Simulation summary

r2SCAN+rVV10 predicts that Y$_6$AuSb$_2$ (P$\bar{6}$2m, No. 189) has a calculated energy gap of 0.00 eV.
DFT-HSE06 gives TaNi$_2$Te$_2$Se (P2$_1$/m, No. 11) a calculated energy gap of 0.00 eV.
DFT-HSE06 gives Na$_6$CaBr$_8$ (Fm$\bar{3}$m, No. 225) a calculated energy gap of 5.62 eV.
DFT-PBEsol gives RuMo$_2$SiN$_2$ (P4mm, No. 99) a calculated energy gap of 0.00 eV.
DFT-HSE06 predicts that a random alloy of Mg0.933Pt0.067S (Fm-3m) has a calculated energy gap of 2.16 eV.
r2SCAN-L gives AgAuCu$_4$ (C2/m, No. 12) (-1.5% strain applied along the [010] axis) a calculated energy gap of 0.00 eV.
DFT-r2SCAN predicts that Sr$_3$Rh$_4$Pb$_{13}$ (Pm$\bar{3}$n, No. 223) has a calculated energy gap of 0.00 eV.
WC predicts that ordered Ta$_{1.5}$Nb$_{1.5}$Ir (R32, No. 155) has a calculated energy gap of 0.00 eV.
DFT-HSE06 predicts that β-potassium silanide has a calculated energy gap of 3.24 eV.
PBEsol+DMFT predicts that HfRh$_2$Ga (I4/mmm, No. 139) has a calculated energy gap of 0.00 eV.
GW (G0W0@r2SCAN) gives Ag$_2$BiO$_3$ (Pnn2, No. 34) a calculated energy gap of 1.52 eV. In experiments on it, the band gap is 1.25 eV (orthorhombic Pnn2, ceramic, spectroscopic ellipsometry).
DFT-HSE06 predicts that Ba$_4$PbCl$_{10}$ (R$\bar{3}$m, No. 166) has a calculated energy gap of 5.51 eV.